Calculated properties

Nb6Co7 mu phase by PBEsol → volume 13.2 Å³/atom
MoRh6Ge (space group P4/mmm, no. 123) by vdW-DF3-opt1 → volume 13.9 Å³/atom
SnMgSe2 (space group P63mc, no. 186) by r²SCAN+rVV10 → volume 28.1 Å³/atom
MgCdSe2 (space group P-4m2, no. 115) by LDA → volume 26.4 Å³/atom
Fe5Ni6Cu (space group Cmmm, no. 65) by r2SCAN → volume 11.2 Å³/atom
KSrPS4 (space group Pnma, no. 62) by r²SCAN+rVV10 → volume 25.8 Å³/atom; vs expt.: volume 26.11 Å³/atom (220 K, diffraction)
V2GaSn (space group P4/mmm) by r2SCAN → volume 16.8 Å³/atom
KBi(CO3)2 (space group P21, no. 4) by rev-vdW-DF2 → volume 14.8 Å³/atom
Ba2SrLa3Ca6 (space group I4mm, no. 107), biaxial ε_∥ = +1.5%, (110) plane by CHGNet 0.3.0 (machine-learned potential) → volume 45.6 Å³/atom
Sc2ZrZnC (space group P4/mmm, no. 123) by PBEsol → volume 17.6 Å³/atom
YPdZn2Al (space group Imm2) by MACE-MPA-0 (machine-learned potential) → volume 18.6 Å³/atom
B2 HfRu, [111] axis strained uniaxially by +1.5% by LAK → volume 17.5 Å³/atom; vs expt.: unstrained HfRu (Pm-3m): volume 16.77 Å³/atom (diffraction)
AgAl7 (space group C2/m, no. 12) by EAM (force field) → volume 16.7 Å³/atom
Pb5SSe3Te (space group I4mm, no. 107), [001] axis strained uniaxially by -1.5% by WC → volume 29.2 Å³/atom
Be2Zn3Se4Te (space group R3m, no. 160) by PBEsol → volume 21.2 Å³/atom
SrLaY2S4 (space group P2/m, no. 10) by r2SCAN → volume 23.5 Å³/atom
CaYSe2 (space group R-3m) by AM05 → volume 24.1 Å³/atom
NbCr3Al2C2 (space group P3m1, no. 156), biaxial ε_∥ = -1%, (0001) plane by HSE06 → volume 11.5 Å³/atom
MnCu5 (space group Amm2) by r2SCAN (remark: not the ground state) → volume 12.1 Å³/atom
Rb2PbCl4 (space group C2/m, no. 12) by PET-OMat-S (machine-learned potential) (remark: doubtful: it relaxed to a cell whose proportions differ from the given one's by over 8%) → volume 35.3 Å³/atom
LuScCu2O2Te2 (space group P4mm, no. 99) by HSE06 → volume 17.5 Å³/atom
Ba3ScInSb4 (space group Pmn21, no. 31) by r2SCAN → volume 39.6 Å³/atom
Rb3CoH6 (space group Fm-3m), +2.4% biaxial strain in the (111) plane by SevenNet-l3i5 (machine-learned potential) → volume 16.9 Å³/atom
Rb2ZnSb2 (space group C2/m, no. 12) by r²SCAN+rVV10 → volume 33.0 Å³/atom